DFT results

Bi2ZrO5 (#36) (same cell size and shape as Bi2TiO5) was studied in DFT (LDA), where its calculated lowest direct band-gap energy E_dir equals 2.369 eV.
C8H10N2O6 (P1) was studied in HSE06+D3(BJ), where its calculated lowest direct band-gap energy E_dir equals 4.563 eV.
An isolated sheet of CaMgSbI (two monolayers stacked with a 180° twist, iodine above calcium) was studied in DFT (LDA), where its calculated lowest direct band-gap energy E_dir equals 1.898 eV.
TlRbSe (#216) (same cell size and shape as CsRbSe) was studied in DD-RSH-CAM, where its calculated lowest direct band-gap energy E_dir equals 2.774 eV.
Within HSE06+D3(BJ), SnPt2S4Se2 (#156) (+1.5% [1-100] uniaxial strain) is found to have a calculated lowest direct band-gap energy E_dir of 1.441 eV, a strain-induced change in total energy of 2.173 meV atom⁻¹ and a σ (uniaxial, tension positive) of 2.407 GPa.
Within DFT-HSE06, NaScSe2 (#156) is found to have a calculated lowest direct band-gap energy E_dir of 3.185 eV and a harmonic average of the effective mass of holes over crystal directions of 0.423 mₑ.
Hf2N2Se (#164) was studied in DFT (LDA), where its calculated lowest direct band-gap energy E_dir equals 1.715 eV.
Within TPSS, PtZnF6 (#148) is found to have a calculated lowest direct band-gap energy E_dir of 2.369 eV.
CaS3 (Aea2) was studied in DD-RSH-CAM, where its calculated lowest direct band-gap energy E_dir equals 2.395 eV.
Within HSE06+D3(BJ), C4H12F4O2Se2Sn2 (#2) (pressure: 2 GPa) is found to have a calculated lowest direct band-gap energy E_dir of 4.866 eV and a harmonic average of the effective mass of holes over crystal directions of 1.787 mₑ.
Within DFT-r2SCAN, HfSnO4 (Cmmm) (at 2.5 GPa) is found to have a calculated lowest direct band-gap energy E_dir of 3.144 eV.
Within DFT-HSE06, cesium hexafluorotantalate (CsTaF6) (#148) (remark: doubtful: it relaxed to a cell whose proportions differ from the given one's by over 8%) is found to have a calculated lowest direct band-gap energy E_dir of 8.719 eV.
Within B1WC, MgCdZn2S4 (R3m) (-3.6% uniaxial strain along [11-20], other dimensions held) is found to have a calculated lowest direct band-gap energy E_dir of 2.635 eV.
Cs2PdIClBr2 (#6) was studied in RS-DDH, where its calculated lowest direct band-gap energy E_dir equals 4.058 eV.
Within evGW0@PBEsol, Rb2TeBr4 (#139) is found to have a calculated lowest direct band-gap energy E_dir of 4.313 eV.
A-type yttrium oxide (-3.6% strain along [1-100], no Poisson relaxation) was studied in DFT-HSE06, where its calculated lowest direct band-gap energy E_dir equals 6.248 eV, its harmonic average of the effective mass of holes over crystal directions equals 0.881 mₑ, its strain-induced change in total energy equals 15.64 meV atom⁻¹ and its σ (uniaxial, tension positive) equals -10.41 GPa. In experiments on unstrained Y2O3 (bixbyite, Ia-3), the band gap is 5.5 eV.
Ga2AlBP4 (#121) was studied in DFT-HSE06, where its calculated lowest direct band-gap energy E_dir equals 1.810 eV.
Ag3VO4 (P-43m) (on the lattice of Ag3PO4) was studied in optPBE-vdW, where its calculated lowest direct band-gap energy E_dir equals 1.139 eV.
Within HISS, Cu2CrS4 (#121) (pressure: 8 GPa) is found to have a calculated lowest direct band-gap energy E_dir of 1.490 eV.
BaBe2As2 (#139) was studied in DFT-HSE06, where its calculated lowest direct band-gap energy E_dir equals 0.870 eV.
Within DD-RSH-CAM, cesium azide (CsN3) (#123) is found to have a calculated lowest direct band-gap energy E_dir of 7.067 eV.
La2Y2O4I3Br (I4mm) was studied in DSH, where its calculated lowest direct band-gap energy E_dir equals 5.548 eV.
ordered CdS0.2Te0.8 (#160) (same cell size and shape as Hg5STe4) was studied in HSE03+SOC, where its calculated lowest direct band-gap energy E_dir equals 0.651 eV.
RbLiCd3O4 (#8) was studied in DFT-HSE06, where its calculated lowest direct band-gap energy E_dir equals 2.121 eV.
An isolated sheet of ZrSnSSe3 was studied in DFT-HSE06, where its calculated lowest direct band-gap energy E_dir equals 1.268 eV.
Hg4Zn2S3Te3 (#156) (pressure: 1.5 GPa) was studied in B3LYP, where its calculated lowest direct band-gap energy E_dir equals 0.603 eV.
Ga4Al3Sb4As3 (#160) was studied in HISS, where its calculated lowest direct band-gap energy E_dir equals 0.620 eV.
TiNH (#216) was studied in DFT-HSE06, where its calculated lowest direct band-gap energy E_dir equals 1.418 eV.
cristobalite-type germanium dioxide (#92) (+2.4% biaxial strain parallel to (100), zero out-of-plane strain) was studied in GLLB-SC, where its calculated lowest direct band-gap energy E_dir equals 6.579 eV. When unstrained GeO2 (rutile, P42/mnm) is measured, the optical gap is 5.35 eV (direct-allowed transition).
Within DD-RSH-CAM, TiP2O6F2 (#164) ((0001) biaxial strain, ε = -0.75%) is found to have a calculated lowest direct band-gap energy E_dir of 6.815 eV.
Within HSE06+D3(BJ), C3Br6 (P-1) is found to have a calculated lowest direct band-gap energy E_dir of 3.509 eV.
Within DFT-HSE06, CsSn2Br5 (#140) (+3% strain along [110], no Poisson relaxation) is found to have a calculated lowest direct band-gap energy E_dir of 3.351 eV. As measured, unstrained CsSn2Br5 (I4/mcm) has a band gap of 3.3 eV (powder, diffuse reflectance).